Calculated properties

Crystal & Space group & System & Method & Remark & Result & measured \\
\hline
GeSi3 & P-4m2, No. 115 & [100]–[001] shear strain: +1.5% & MN15 & - & calculated energy band gap 1.98 eV & - \\
Sr3Cr2O8 & R-3m, No. 166 & - & revPBE+D3 & - & net magnetic moment μ 0.15 μB per atom & Sr3Cr2O8 (monoclinic, orbitally ordered, C2/c): saturation moment per atom 0.1515 μB (single crystal, in a saturating field, 1.5 K, pulsed high-field magnetisation) \\
VNiGe & Pnma & (210) surface, ending in Ge over V & r2SCAN & - & atom-projected moment m of the V atoms closest to the surface 1.88 Bohr magnetons & - \\
As(0001) on a La3TaO7(110) substrate & - & - & r²SCAN+rVV10 & this method failed a lab check: work of separation & work of interfacial separation 0.54 J/m² & - \\
Hf2TiNiPd3As4 & Pm, No. 6 & - & r2SCAN & - & density of states at the Fermi level 0.091 per eV per atom & - \\
Li2SiWO6 & R-3, No. 148 & R-3 site ordering, fraction of unlike pairs = 100% & r2SCAN & - & volume 9.8 Å^3/atom & - \\
TlInSe2 & R-3m, No. 166 & - & r²SCAN+rVV10 & - & mass per unit volume 7.42 g/cm³; formation energy ΔEcp relative to the most competing phases 16 meV atom⁻¹; E_coh per atom 3.25 eV atom⁻¹ & TlInSe2 (tetragonal, I4/mcm): density 7.18 g/cm³ (single crystal, 293 K) \\
Ba2PbO3 & P-1 & - & r²SCAN + spin-orbit coupling & - & r2SCAN band gap with spin-orbit coupling 2.97 eV & - \\
In2Ga2AsSbP2 & Pm, No. 6 & - & r2SCAN & - & electron effective mass 0.06 mₑ & - \\
CaI2(0001) on a PtO2(010) substrate & - & - & r²SCAN+rVV10 & - & work of interfacial separation 0.19 J/m²; shortest film–substrate distance 3.03 angstrom; interface dipole -0.55 eV & - \\
TiIrPtZn & I-4m2, No. 119 & - & r2SCAN & - & room-temperature resistivity 10.0 μΩ cm & - \\
In(101) on InTaO4(−111) (wolframite structure) & - & - & r²SCAN+rVV10 with HSE06 band edges & - & Schottky barrier to the conduction band 1.70 eV & - \\
Tl2HoYSe4 & P2/m, No. 10 & - & r²SCAN+rVV10 & - & electron effective mass 0.90 mₑ & - \\
TiVSi & P4/nmm & +1% uniaxial strain along [100] & HSE06 & - & calculated energy band gap 0.00 eV & - \\
SrCu2In2 & C2/m, No. 12 & - & r2SCAN & - & shear elastic modulus 23 GPa; Young's modulus 60 GPa & - \\
Cs2LiNbS4 & P-1, No. 2 & - & r²SCAN+rVV10 & - & E_above_hull 0.0 meV atom⁻¹; E_coh per atom 4.26 eV atom⁻¹; mass per unit volume 3.37 g/cm³ & - \\